* WV2MoSe8 (Cm), -1.6% biaxial strain in the (100) plane: rev-vdW-DF2 cell volume per atom 19.6 Å^3/atom
* hexagonal Zr6GaSi (P-6m2): PBEsol cell volume per atom 19.5 Å^3/atom
* monoclinic BaCu2SiTe3Se (Cm): HSE06 cell volume per atom 28.8 Å^3/atom
* α-MnMoO4 (C2/m): vdW-DF2 cell volume per atom 15.1 Å^3/atom [experimental value: volume 14.23 Å³/atom (diffraction)]